## FeCr2S4 (spinel, Fd-3m, 56 atoms per cell)
Measured results
cell volume V: 996.8 Å³

## ThB4Mo (Cmmm, 24 atoms per cell, diffraction)
Measured results
cell volume V: 272.5 Å³

## DyH3O3 (P63/m, Z = 2, diffraction)
Measured results
cell volume V: 122.4 Å³

## ScF3 (Pm-3m, 4 atoms per cell, 295 K, powder X-ray diffraction)
Measured results
cell volume V: 64.67 Å³